Computed values

Crystal & Space group & Case & Theory & Remark & Result & experiment \\
\hline
BaCoTeO5 & C2/c & - & r2SCAN+U & - & net moment 0.00 μB/atom & - \\
SrSc(BO3)2 & R-3 & - & r2SCAN & - & energy of formation -2.91 eV/atom & - \\
Li6UO6 & R-3m & [1-100] axis strained uniaxially by +3% & PBEsol & - & volume 11.5 Å³/atom & unstrained Li6UO6 (R-3m): volume 11.35 Å³/atom (diffraction) \\
AsN & Cm & - & r2SCANh & - & computed smallest direct gap 2.929 eV & - \\
Fm-3m Ir(100) on Fm-3m TbTe(100) & - & - & r2SCAN+rVV10 & - & work of separation 3.35 J/m²; shortest distance across 2.63 Å; contact potential 2.41 eV & - \\
Ga4AlAs2P3 & Imm2 & - & GW (G0W0 from r2SCAN) & - & computed band gap 2.09 eV & - \\
Cu2HfTe2S & C2/m & Nb replacing Hf & r2SCAN with HSE06 band edges & - & unpaired electrons (charge +1) 0.00; unpaired electrons (charge 0) 1 & - \\
β-Ga2O3 & C2/m & Ca on Ga's site next to F on O's site & HSE06 & - & net spin moment (charge +1) 1 μB; net spin moment (charge 0) 0 μB & - \\
Ba2Bi2O5 & P21/c & - & Boltzmann equation in r2SCAN & - & share of the lattice thermal conductivity that is tunnelling between modes at 300 K by the Boltzmann equation in r2SCAN 31.84 %; ratio of the best direction's lattice thermal conductivity to the worst's at 300 K by the Boltzmann equation in r2SCAN 1.58; lattice thermal conductivity in its worst direction at 300 K by the Boltzmann equation in r2SCAN 1.02 W/(m K); mean width of the phonons, as a share of their frequency, at 300 K by the Boltzmann equation in r2SCAN 6.42 %; mean lattice thermal conductivity at 300 K by the Boltzmann equation in r2SCAN 1.30 W/(m K) & - \\
MgPbBr4 & P2/m & 2D form, 1-layer slab & HSE06+D3 & - & cleavage energy 0.13 J/m2 & - \\
Zn3Se2S & Cc & interstitial Se & HSE06 & - & transition level above valence band (+2/+1) 0.44 eV; transition level below conduction band (+2/+1) 2.23 eV & - \\
CaSc2O4 & Fd-3m & - & r2SCAN & - & gap slope with pressure 8.1 meV/GPa; computed gap slope with log volume -1.18 eV; computed least direct gap slope with log volume -1.84 eV; hydrostatic bulk modulus 146 GPa & - \\
MnSc2Se4 & Fd-3m & - & r2SCAN & - & rms displacement along one axis at 0 K (Mn) 0.049 Å; rms displacement along one axis at 0 K (Sc) 0.049 Å; rms displacement along one axis at 0 K (Se) 0.043 Å & - \\
V4N3 & I4/mmm & - & r2SCAN & - & permittivity at 633 nm (ε1) -3.7; permittivity at 633 nm (ε2) 28 & - \\
BaF2(110) [Fm-3m]/PdSe2(001) [Pbca] heterostructure & - & - & r2SCAN+rVV10 with HSE06 band edges & - & valence offset (film less substrate) -3.33 eV & - \\
CeMnIrO6 & P-31c & - & HSE06 & - & computed least direct gap 0.53 eV & - \\
Ca2Ni2Sn & Immm & - & r2SCAN & - & reflectance (450 nm) 46 %; reflectance (550 nm) 51 %; reflectance (633 nm) 55 %; reflectance (650 nm) 56 % & - \\
wurtzite GaN & P63mc & Zn on Ga's site next to interstitial Be & r2SCAN & - & binding energy (positive if they attract) (Zn_Ga(-1) + Be_i(+2) → Zn_Ga–Be_i(+1)) 1.47 eV & - \\
Ga6Al2P3As5 & Pm & neutral P-on-As antisite (site 2 of 5), 32-atom cell, from the pure elements & vdW-DF-cx & doubtful: it includes the strain energy of another functional's geometry & defect formation energy -0.22 eV & - \\
Ca3Pt8As & R3m & - & r2SCAN & - & mean interband ε2 from 800 to 2500 nm 45 & - \\
SrMnAsF & P4/nmm & - & HSE06 with independent particles & - & electronic permittivity by independent particles on HSE06's bands 6.33; absorption coefficient at 193 nm on HSE06's bands 93.15 per μm & - \\
SrCaAuBi(1 1 1) surface & F-43m & half a layer of Au termination above Sr, from the bulk band edges & r2SCAN+rVV10 & - & surface ionization energy 2.82 eV & - \\
MgCd7SSe7 & P3m1 & - & PET-OMAD-S (machine-learned potential) & - & lowest optical phonon at the zone centre (negative if imaginary) 16.36 cm⁻¹; mean lattice thermal conductivity at 300 K 4.607 W/(m K); lattice thermal conductivity across the c axis at 300 K 5.028 W/(m K); lattice thermal conductivity along the c axis at 300 K 3.765 W/(m K); mean lattice thermal conductivity at 300 K with a single isotope of each element 4.695 W/(m K) & - \\
rutile SnO2 & P4_2/mnm & In replacing Sn neighboring an O vacancy & r2SCAN & - & binding energy (positive if they attract) (In_Sn(-1) + v_O(+2) → In_Sn–v_O(+1)) 1.24 eV & - \\
NaAuIn2 & Cmcm & - & r2SCAN & - & wavelength (dip in reflectance) 410 nm; reflectance (dip in reflectance) 58 % & - \\
stannite Cu2CdGeSe4 & I-42m & Sb substituting for Cd, 1 in 5 & LDA & doubtful: the moment doesn't fit the electron count, so bands are partly filled on this k-mesh & net spin moment of the cell 0.898 μB; largest spin moment on one atom 0.297 μB & - \\
Na2PdP2O7 & C2/c & O vacancy, site 8f at 0.11 0.22 0.01, in the growth that favours it most & r2SCAN with HSE06 band edges & further charges may be stable & formation energy with Fermi level in mid gap 1.96 eV & - \\
CO2-III & - & - & HSE06+D3 & doubtful: two programs disagree under rVV10 & volume 15.2 Å³/atom & CO2 (Pa-3): volume 14.82 Å³/atom (150 K, diffraction) \\
Ag2GeTe2S & Cmc2_1 & p-type carriers & HSE06+SOC & - & Seebeck coefficient at 300 K (doping 1e+18 per cm³) 548 μV/K; Seebeck coefficient at 300 K (doping 1e+19 per cm³) 350 μV/K; Seebeck coefficient at 300 K (doping 1e+20 per cm³) 161 μV/K; Seebeck coefficient at 300 K (doping 1e+21 per cm³) 47 μV/K & - \\
Mg2Sn3O8 & P6_3mc & - & HSE06 & - & lattice thermal conductivity in its best direction at 300 K by the Boltzmann equation in HSE06 13.89 W/(m K) & - \\
SrPd2F8 & C2/m & - & HSE06 & - & computed band gap 3.24 eV & - \\
Rb10O3Br4 & I4/mmm & - & r2SCAN+rVV10 shifted to the HSE06 gap & - & refractive index at long wavelengths 1.65; electronic permittivity 2.72; refractive index at 589 nm 1.68; birefringence at long wavelengths 0.020; birefringence at 589 nm 0.055; onset of direct absorption at 1 per μm 1.85 eV & - \\